With DFT (PBE), we obtain for the alpha-gadolinium(0001) surface (film 8.7 angstroms in thickness) a work function Φ of 3.4 eV. As measured, it has a work function of 3.3 eV ((0001) face, 295 K, angle-resolved photoemission with synchrotron radiation). Calculations on the LaRe2(111) surface (Fd-3m) with DFT (PBE) yield a work function Φ of 2.3 eV. Calculations on the cadmium oxide(110) surface (Fm-3m) (film 8.3 angstroms in thickness) with revPBE yield a work function Φ of 4.6 eV. With DFT (PBE), we obtain for the perovskite YTiO3(100) surface (Pnma) (film 11.4 angstroms in thickness) a work function Φ of 3.2 eV. With DFT (r2SCAN), we obtain for the K2Zr11NbTe8(010) surface (Pmma) a work function Φ of 1.0 eV. Calculations on the pyrite palladium diselenide(001) surface (film 12.5 angstroms in thickness) with DFT (PBEsol) yield a work function Φ of 4.9 eV. Measurements on PdSe2 (puckered pentagonal layered, Pbca) find a work function of 4.88 eV (film, 20 layers, Kelvin probe force microscopy). Calculations on the (110) surface of fluorite-type PtSn2 (Fm-3m) with r2SCAN+rVV10 yield a work function Φ of 4.6 eV. With DFT (r2SCAN), we obtain for the (10-10) surface of Mo3CrN4 (P-3m1) (12.2 Å film) (remark: doubtful) a work function Φ of 4.8 eV. Calculations on the orthorhombic molybdenum monoboride(130) surface with DFT (r2SCAN) yield a work function Φ of 4.7 eV. Calculations on a nanosheet of ZrTaS4 (P2/m) (2-layer) with DFT-LDA yield a work function Φ of 5.6 eV. With PW91, we obtain for the cubic scandium dodecaboride(001) surface (film 7.4 angstroms in thickness) a work function Φ of 5.3 eV. With DFT (r2SCAN), we obtain for the TiSi2-type titanium digermanide(010) surface (film 13.0 angstroms in thickness) a work function Φ of 4.6 eV. With DFT-LDA, we obtain for the ZrBeSi(11-20) surface (P6_3/mmc) (film 5.6 angstroms in thickness) a work function Φ of 4.4 eV. With PBEsol+D3, we obtain for the (111) surface of Cu (Fm-3m) (6.3 Å film) a work function Φ of 4.6 eV. When the (111) surface of Cu (Fm-3m) is measured, the work function is 4.94 eV (single crystal, (111) face, clean surface). With RPBE, we obtain for the PtNiSi2(110) surface (P4mm) (film 9.2 angstroms in thickness) a work function Φ of 4.7 eV. With DFT (PBE), we obtain for the (110) surface of TaWMo2 (Fm-3m) (4.5 Å film) a work function Φ of 4.4 eV.